First-principles data

r2SCAN+rVV10 predicts that Ca5P2 [C2/c] has a volume per atom of 28.3 A^3/atom. r2SCAN gives KSc17Se25 [P1] a volume per atom of 26.3 A^3/atom. r2SCAN gives CoAg [R-3m] (at 8 GPa) a volume per atom of 13.7 A^3/atom. r2SCAN+rVV10 gives Ba6Ga2NF [Fm-3m] a volume per atom of 32.7 A^3/atom. r2SCAN gives Ta3Fe6ZnGeSb [Imm2] a volume per atom of 13.6 A^3/atom. PBEsol predicts that CoNiCuAl2 [P3m1] has a volume per atom of 12.9 A^3/atom. r2SCAN gives Nb4Zn3 [P6/mmm] a volume per atom of 16.1 A^3/atom. r2SCAN gives K7SrBi2B15O30 [R32] a volume per atom of 14.4 A^3/atom. Measurements on K7SrBi2B15O30 (R32) find a volume of 14.09 Å³/atom (296 K, diffraction). r2SCAN+U predicts that Lu2NiO5 [C2/m] has a volume per atom of 11.4 A^3/atom. r2SCAN predicts that HgZn3S4 [Amm2] (Imm2 order) has a volume per atom of 21.1 A^3/atom. r2SCAN gives Pd4InGe [Pnma] a volume per atom of 16.1 A^3/atom. MEAM (force field) gives Ti3Pd5 [P4/mmm] (at 10 GPa) a volume per atom of 14.4 A^3/atom.